[DFT (r2SCAN)] Ag2ZnAlF7 [Imma] (remark: has imaginary modes; without LO-TO splitting): highest optical phonon frequency at Γ = 621 cm-1
[r2SCAN+D3(BJ)-ATM] rocksalt calcia [Fm-3m], +1.6% biaxial strain parallel to (111) (remark: without LO-TO splitting): highest optical phonon frequency at Γ = 275 cm-1; vs lab value: unstrained CaO (Fm-3m): highest zone-centre phonon 311 cm⁻¹
[r2SCAN+rVV10] Hg3Se2S [Cc] (remark: without LO-TO splitting): highest optical phonon frequency at Γ = 264 cm-1
[DFT-PBEsol] ordered NaAlS0.5Se1.5 [C2] (remark: without LO-TO splitting): highest optical phonon frequency at Γ = 425 cm-1